DFT results

Formula  Symmetry  System  Theory  Remark  Result  lab value
Sr2BiIn3O8  R3m  at 600 K  DFT-r2SCAN  -  lattice thermal conductivity along the a axis within a single 100 nm grain 1.9 W/m·K; b-axis κph within one 100 nm crystallite 1.9 W/m·K; phonon thermal conductivity in the c direction inside one 100 nm grain 1.5 W/m·K  -
ordered Si0.5Sn0.5  P3m1  -  GLLB-SC  -  CBM effective mass 0.14 m_e  -
ordered TiRhSb0.5As0.5  Pm  Sb-site vacancy, site 1b at 0.37 0.5 0.62  r2SCAN with HSE06 band edges  further charges may be stable  transition level ε(3-/2-) measured from the VBM 1.24 eV; transition level ε(3-/2-) measured down from the CBM 0.25 eV  -
Cu2TaO4  I4_1/amd  -  DFT-r2SCAN  -  mean atomic volume 12.6 A^3/atom  -
Fe2GaGe  Fm-3m  -  PET-OMat-S (machine-learned potential)  -  min. optical phonon freq. at Γ (imag. as negative) 185.2 cm^-1  -
K2PuBr4Cl2  C2/m  -  r2SCAN+U  -  energy above the convex hull 20 meV/atom; volumetric mass density 3.86 g/cm^3  -
La2PtAl3  R-3m  -  PET-MAD-S 1.6 (machine-learned potential)  -  min. optical phonon freq. at Γ (imag. as negative) 72.08 cm^-1  -
cubic BaO(100) grown on tetragonal AlInAs2(001) [zincblende (100)]  -  -  r2SCAN+rVV10 with HSE06 band edges  -  barrier height for holes going from BaO to AlInAs2 -1.37 eV; barrier height for electrons going from AlInAs2 to BaO 0.46 eV  -
C8H15AlN4O8P2  P-1  -  r2SCAN+rVV10  -  modulus of rigidity (G) 9.1 GPa; Young's modulus 24.2 GPa; ν 0.32; volumetric mass density 1.77 g/cm^3; bulk modulus (K) 20.5 GPa; elastic anisotropy index Aᵁ 2.8  -
Pb2Bi2Te5  P-3m1  -  r2SCAN+rVV10  -  density of states at the Fermi energy 0.069 per eV per atom  -
amorphous Ge0.56Ti0.44O2  -  -  r2SCAN+rVV10  a learned potential made the glass; this method failed its lab check; its conductivities tend to be low  Allen-Feldman thermal conductivity at 300 K 0.783 W/m·K; 300 K thermal diffusivity 0.362 mm²/s  -
LaNpN3  Imma  -  DFT-HSE06  -  theoretical direct gap Eg^dir 1.74 eV  -
Cu2CdSiS4  I-42m  -  DFT-r2SCAN  -  electron density-of-states effective mass 0.22 m_e; effective density of states in the conduction band at 300 K 2.6e+18 cm^-3; ΔE to next CB 0.78 eV; mh 1.2 m_e; density-of-states mass md* for holes 2.2 m_e; valence band effective density of states Nv at 300 K 8.2e+19 cm^-3  -
cubic ScB12(111)/hexagonal Be(0001) stack  -  -  r2SCAN+rVV10  -  ideal work of separation (W_sep) 3.85 J/m²; shortest interfacial contact distance 1.85 Å; ΔΦ (ScB12 relative to Be) 0.13 eV  -
sanmartinite (zinc tungstate)  -  -  HSE06+D3  without LO-TO splitting  top zone-centre optical mode 940 cm^-1  highest zone-centre phonon 906.9 cm⁻¹ (Raman scattering)
BiTe2  C2/m  -  r2SCAN+rVV10 and r2SCAN  -  wavenumber of the most intense infrared band 50 cm^-1; integrated molar absorption coefficient of the strongest IR band 353 km/mol; total integrated IR intensity 835 km/mol; highest LO frequency of the IR-active modes 149 cm^-1  -
Mg3FeAl9Si5  P-62m  -  DFT-r2SCAN  -  Mg-projected mean phonon frequency 188 cm^-1; Fe-projected mean phonon frequency 281 cm^-1; Al-projected mean phonon frequency 242 cm^-1; Si-projected mean phonon frequency 253 cm^-1  -
RuIrPdPt(100) slab  P4mm  top layer a half layer of RuPd, then IrPt  DFT-r2SCAN  -  tensile surface stress τ averaged over in-plane directions 2.6 N/m  -
Ag3AuSe3  P-1  -  DFT-r2SCAN  -  Ag 4d partial density of states at the Fermi level per eV per Ag atom 0.14; Au 5d partial density of states at the Fermi level per eV per Au atom 0.30; Se 4p partial density of states at the Fermi level per eV per Se atom 0.68  -
V6CoPd  Pm-3  -  DFT-HSE06  -  formation energy -0.10 eV atom⁻¹  -
La2Rh4InSn3  P-4m2  -  DFT-r2SCAN  -  interband contribution to ε2 at 0.5 eV 70; interband contribution to ε2 at 0.75 eV 50; interband contribution to ε2 at 1 eV 30; interband contribution to ε2 at 1.25 eV 20; interband contribution to ε2 at 1.5 eV 14; interband contribution to ε2 at 2 eV 15  -
Mg2Pt3O8  C2/m  O-site vacancy, site 4i at 0.1 0 0.36, in equilibrium with the phases into which the crystal would decompose  r2SCAN with HSE06 band edges  further charges may be stable  ΔEf(q = 0) with the Fermi energy at the VBM 1.58 eV; ΔEf(q = -1) with the Fermi energy at the VBM 3.77 eV  -
CsPbAsO4  P2_1/m  H interstitial, in the growth that favours it most  r2SCAN with HSE06 band edges  further charges may be stable  defect formation enthalpy with the Fermi energy at midgap 0.85 eV  -
Rh4Sn3Pb5  P-43m  +1.2% uniaxial strain along [110]  DFT-PBEsol  -  min. optical phonon freq. at Γ (imag. as negative) 47.61 cm^-1  -